* Nb2Rh2In in P4/mbm, No. 127: r2SCAN shear modulus 62.1 GPa, Young's modulus 168 GPa, Poisson ratio 0.35, density 9.82 g/cm³, hydrostatic bulk modulus 192 GPa, universal anisotropy index 0.31
* HgZn3S4 in P3m1, No. 156, (0001) biaxial strain, ε = -2%: evGW0@r2SCAN calculated band gap 2.0 eV
* C28H24CoN6O8 in P-1: r2SCAN+rVV10 distance to the next valence band of its spin 0.04 eV, distance to the valence top of the other spin 0.19 eV
* Mg2Cd4Te3Se3 in P1: r2SCAN hole mass (harmonic mean over directions) 0.348 m_e, energy of mixing from MgCd2Te3 and MgCd2Se3 in the Cc structure 10.46 meV/atom
* Fr2CoS2 in Ibam, No. 72: r2SCAN+rVV10 field gradient Vzz (Fr) -13.2 ×10²¹ V/m², field gradient's asymmetry (Fr) 0.05, field gradient Vzz (Co) -2.74 ×10²¹ V/m², field gradient's asymmetry (Co) 0.35, quadrupole coupling size (Co) 27.8 MHz, highest NQR line (Co) 5.88 MHz
* NiPdSi in P-62m, No. 189: r2SCAN + SOC (remark: The undoped crystal's own electrons and holes change the coefficient by 10 μV/K or more up to 10²¹ per cm³ at 300 K, up to 10²¹ at 600 K and up to 10²¹ at 900 K, and the second set's often at heavier doping and lower temperature too. Those values hang on the overlap, and on giving electrons and holes the same relaxation time) undoped conductivity over relaxation time (300 K) 280 ×10¹⁸ per Ω m s, undoped conductivity over relaxation time (600 K) 280 ×10¹⁸ per Ω m s, undoped conductivity over relaxation time (900 K) 280 ×10¹⁸ per Ω m s
* Cd3PCl3 in Pm, No. 6: PET-OMat-S (machine-learned potential) lowest optical phonon at the zone centre (negative if imaginary) 29.65 cm⁻¹
* InGa2Zn in P4/mmm, No. 123, using the InGa2Sn cell parameters: PBEsol (remark: without LO-TO splitting) highest zone-center phonon 126 cm⁻¹
* junction between InP0.875As0.125 and Ga0.4375In0.5625As, pseudomorphic on InP(001): HSE06 + SOC electron barrier from the first layer into the second -0.269 eV, hole barrier from the first layer into the second -0.364 eV, calculated first layer's gap 1.234 eV, calculated second layer's gap 0.601 eV
* KInTe2 in I4/mcm, No. 140: HSE06 + SOC undoped carriers of each sign (900 K) 4.5e+15 per cm³
* GaAs, Ge_As defect, growth conditions most conducive to defect formation: r2SCAN with HSE06 band edges formation energy with Fermi level at valence band top (charge 0) 0.68 eV, formation energy with Fermi level at valence band top (charge -1) 0.80 eV
* YB3O6 in Ibam, No. 72, F_O defect, on the 8j site with fractional coordinates 0.07, 0.16, 0: r2SCAN with HSE06 band edges zero phonon line (hole capture at charge -1) 4.12 eV, relaxation energy (hole capture at charge -1) 2.37 eV, mean phonon energy (hole capture at charge -1) 90 meV, lower bound on the Huang Rhys factor (hole capture at charge -1) 26.2, classical barrier to nonradiative capture (hole capture at charge -1) 0.32 eV, emission peak if radiative (hole capture at charge -1) 1.75 eV
* Pt2P3N in P2_1, No. 4: PBEsol lowest optical phonon at the zone centre (negative if imaginary) 114.7 cm⁻¹
* RbIO3 in Pmn21, F substituting for O (2-fold site), 1 in 24: HSE06 calculated widest gap near the Fermi level 1.844 eV, calculated gap between filled and empty levels 1.844 eV, net spin moment of the cell 1 μB, largest spin moment on one atom 0.161 μB; vs observed: undoped RbIO3 (R3m): optical gap 4.0 eV (at an unstated temperature)
* C15H13N3O5 in P-1, No. 2: r2SCAN+rVV10 energy above hull 397 meV/atom, cohesive energy 4.97 eV/atom, density 1.60 g/cm³
* Bi3SBr7 in P3m1, No. 156: r2SCAN+rVV10 mean Bader basin volume (Bi) 22.2 Å³, mean Bader basin volume (S) 32.1 Å³, mean Bader basin volume (Br) 38.1 Å³